DFT results

Crystal & Symmetry & Case & Theory & Volume per atom [Å³/atom] & lab value \\
\hline
Cs2ZrF6 & P-3m1 & - & r2SCAN & 19.6 & volume = 19.81 Å³/atom (diffraction) \\
C15H14N2O & P21 & - & r²SCAN+rVV10 & 9.1 & - \\
Ti$_{3}$Te$_{7}$ & C2/m & - & r²SCAN+rVV10 & 28.2 & - \\
Hf$_{3}$FeB$_{7}$ & Cmcm & - & r2SCAN & 9.7 & - \\
Zr$_{2}$C & P$\bar{3}$m1 & - & PBEsol & 16.9 & - \\
Zn$_{2}$Mo$_{3}$O$_{8}$ & P6$_{3}$mc & - & HSE06 & 10.9 & volume = 10.94 Å³/atom (diffraction) \\
Cs$_{3}$RbAu$_{2}$P$_{2}$ & Pm & - & WC & 32.1 & - \\
Rb$_{3}$Mn$_{2}$S$_{4}$ & C2/c & - & r²SCAN+rVV10 & 27.8 & - \\
B19 TiPd & Pmma & - & PET-OMATPES (a learned potential that was trained on r²SCAN), at its own relaxed structure and not DFT's & 15.4 & TiPd (Pm-3m): volume = 16.08 Å³/atom (diffraction) \\
LiTl$_{4}$Np$_{3}$Te$_{8}$ & R$\bar{3}$m & - & r²SCAN+rVV10 & 34.1 & - \\
Ca$_{3}$Cu$_{6}$Sn$_{5}$ & Immm & - & r2SCAN & 19.9 & - \\
Hf$_{3}$IrGa$_{3}$ & Cmcm & - & r2SCAN & 17.6 & - \\
PbMnF$_{6}$ & R$\bar{3}$m & - & PBEsol & 12.6 & - \\
RhPt$_{2}$Zn$_{4}$ & I4/mmm & - & r2SCAN & 15.2 & - \\
MgHg$_{2}$ZnTe$_{4}$ & R3m & - & PBEsol & 32.6 & - \\
NbMoRuCo & F$\bar{4}$3m & +2.4% uniaxial strain along [111] & SevenNet-0 (machine-learned potential) & 14.8 & - \\
Ti$_{3}$TaIn$_{2}$C$_{2}$ & P3m1 & - & r2SCAN & 15.1 & - \\
LaAg$_{4}$Sn$_{2}$ & P4$_{2}$/mnm & - & r2SCAN & 22.4 & - \\
La$_{4}$AlSnO & Cmcm & - & r2SCAN & 29.5 & - \\
Cu$_{2}$AlInSeSTe$_{2}$ & P1 & - & PET-MAD-S 1.6+D3(BJ) (machine-learned potential) & 24.4 & - \\
AlI2Cl5 & Pmn21 & - & r²SCAN+rVV10 & 34.4 & - \\
ScPaBr$_{6}$ & C2/m & - & r²SCAN+rVV10 & 32.1 & - \\
Y$_{2}$Pt$_{3}$ZnAl$_{4}$ & P$\bar{4}$m2 & - & r2SCAN & 18.3 & - \\
Sr2CaTaO6 & P21/c & - & r2SCAN & 14.3 & - \\
AuCu3-type YTl$_{3}$ & Pm$\bar{3}$m & - & r2SCAN & 26.5 & volume = 25.63 Å³/atom (diffraction) \\
C$_{18}$H$_{20}$N$_{4}$O$_{8}$ & P$\bar{1}$ & - & r²SCAN+rVV10 & 8.9 & - \\
NbSi$_{2}$C$_{3}$ & Imm2 & - & BEEF-vdW & 11.7 & - \\
C$_{14}$H$_{15}$N$_{3}$O$_{3}$ & P$\bar{1}$ & - & r²SCAN+rVV10 & 8.7 & - \\
EuAuP & I$\bar{4}$m2 & - & HSE06 & 22.8 & EuAuP (P63/mmc): volume = 22.17 Å³/atom (diffraction) \\
EuGeS3 & P-1 & - & r²SCAN+rVV10 & 24.5 & - \\
Cs$_{2}$SnCl$_{4}$IBr & I4mm & - & PET-OMAD-S (machine-learned potential) & 33.8 & - \\
SrSnBi & Cmcm & - & r²SCAN+rVV10 & 34.2 & - \\